We ran DFT-PBEsol on La5Mg in P4/mmm, #123 and found that its bulk modulus K is 29 GPa.
When neutral V_La in LaPdAl3 in I4mm, #107 (μ_La at the La-rich limit) is calculated with DFT-r2SCAN, the formation enthalpy is 4.47 eV.
We ran DFT-r2SCAN on a (010)-oriented surface of Ca4Ni3(CN)2C in C2/m, #12 (Ca4Ni3(CN)2C-terminated, with Ca4Ni3(CN)2C beneath) and found that its outward relaxation of surface C atoms relative to the slab center is -0.09 angstrom and its outward relaxation of surface N atoms relative to the slab center is -0.26 angstrom.
When MnRhAs in Pnma is calculated with DFT-r2SCAN, the cell volume per atom is 15.1 Å³/atom. Experimentally, MnRhAs (P-62m) has a volume of 15.02 Å³/atom (diffraction).
When CsLi6BiO6 in R-3m, #166 is calculated with DFT-HSE06, the calculated minimum direct band gap is 3.32 eV, the calculated band gap including spin-orbit coupling is 3.26 eV and the calculated minimum vertical band gap in the presence of SOC is 3.37 eV.
We ran SevenNet-0 (machine-learned potential) on AuAlSiSe4 in I-4, #82 (remark: without LO-TO splitting) and found that its highest-frequency Γ mode without LO–TO splitting is 371 1/cm.
We ran r2SCAN+rVV10 on Rb6Sn5I6F10 in C2/m and found that its electron DOS effective mass is 2.0 m_e, its Nc at 300 K is 7.2e+19 cm⁻³, its energy difference between the first and second conduction bands is 0.75 eV, its effective mass of a hole (m*h) is 0.60 m_e, its hole density-of-states effective mass is 2.3 m_e and its NV (300 K) is 8.9e+19 cm⁻³.
When PuSeBr in Pmmn, #59 is calculated with r2SCAN+rVV10 shifted to the HSE06 gap, the RI (long-wavelength limit) is 2.21, the electronic dielectric constant is 4.87, the refractive index at a wavelength of 589 nm is 2.33, the birefringence in the long-wavelength limit is 0.180, the birefringence value (Δn) at λ = 589 nm is 0.253 and the direct-transition absorption onset at α = 1 × 10⁴ cm⁻¹ is 2.61 eV.
We ran DFT-r2SCAN on CsIn3 in I-4m2 and found that its largest thickness-shear coupling k² is 0.5 %, its largest thin-film piezoelectric coefficient e31,f is 0.20 C/m² and its highest figure of merit for piezoelectric energy harvesting is 0.12 GPa.
When PdNiAu6 in I4/mmm, #139 is calculated with EAM (force field), the shear modulus (VRH average) is 33.76 GPa, the E_Hill is 94.95 GPa, the elastic stiffness constant C11 is 195.2 GPa, the elastic stiffness constant C12 is 156.4 GPa, the elastic stiffness constant C13 is 156.4 GPa and the elastic stiffness constant C33 is 188.6 GPa.
When Li2Sc2PaSe6 in C2/m, #12 is calculated with DFT-r2SCAN, the average electron effective mass is 0.89 m_e.
We ran DFT-PBEsol on MnInAl in Pmmm, #47 and found that its S-wave velocity of the polycrystalline material is 3.102 km/s and its Debye characteristic temperature from elastic data is 391.4 K.
We ran r2SCAN+rVV10 shifted to the HSE06 gap on Ca4AsTe2Br in P2/m and found that its RI (long-wavelength limit) is 2.45, its electronic dielectric constant is 6.00, its refractive index at a wavelength of 589 nm is 2.69, its birefringence in the long-wavelength limit is 0.041, its birefringence value (Δn) at λ = 589 nm is 0.102 and its direct-transition absorption onset at α = 1 × 10⁴ cm⁻¹ is 1.83 eV.
We ran HISS on Ag3NbS2TeSe in Cm, #8 (ε_biax = -1% in the (001) plane) and found that its calculated minimum vertical band gap is 2.752 eV.
When Co2NiZnN in P4/mmm, #123 is calculated with WC, the net magnetization is 0.37 μB/atom.
When La2Ge2Te in R-3m, #166 is calculated with r2SCAN+rVV10, the unscreened free-carrier plasma energy ħω_p is 3.41 eV, the smallest principal Drude plasma energy ħω_p is 1.57 eV, the lowest plasmon energy is 14.10 eV, the −ε′/ε″ (633 nm) is 0.20, the solar absorptance of an opaque sample is 49 % and the luminous transmittance of a 10 nm thick film is 41 %.
When In3Ga3S3Te2Se in P31m, #157 is calculated with rVV10, the lowest optical phonon frequency at Γ (imaginary shown as negative) is 47.05 1/cm.
When Rb2UCl5F in Cm, #8 is calculated with r2SCAN+U, the heat of formation is -2.45 eV atom⁻¹.
When Mn3IrTe8 in R-3m is calculated with r2SCAN+rVV10, the layer exfoliation energy is 23.2 meV/Å^2, the E_exfol/atom is 99 meV/atom, the interlayer binding energy for an energetically more favourable stacking is 24.9 meV/Å^2, the monolayer DOS at EF is 0.35 per eV per atom and the work function of the layer is 4.97 eV.
When an atomically thin sheet of Ta2MoS5Se in Cm, #8 (number of layers: 2) is calculated with DFT (LDA) (remark: doubtful), the WF is 6.09 eV.
We ran r2SCAN+rVV10 on C12H12N4O3 in P-1, #2 and found that its G-modulus is 6.4 GPa, its Young's modulus (Y) is 17.1 GPa, its lateral contraction ratio ν is 0.33, its mass density is 1.58 g/cm3, its bulk modulus (K) is 15.1 GPa and its AU is 7.2.
We ran DFT-r2SCAN on NaAgZn2F6 in C2/c, #15 and found that its heat of formation is -2.34 eV atom⁻¹.
When V_Pb in Pb2Ti3O8 in C2/m, #12 is calculated with DFT-HSE06, the (+3/+2) thermodynamic transition level above the valence band edge is 0.04 eV, the (+3/+2) thermodynamic transition level below the conduction band edge is 2.78 eV, the (+2/-2) thermodynamic transition level above the valence band edge is 0.30 eV and the (+2/-2) thermodynamic transition level below the conduction band edge is 2.52 eV.
We ran r2SCAN+rVV10 on BaSnI4 in C2/m, #12 and found that its average Bader volume of Ba is 29.4 Å^3, its average Bader volume of Sn is 25.9 Å^3 and its average Bader volume of I is 54.1 Å^3.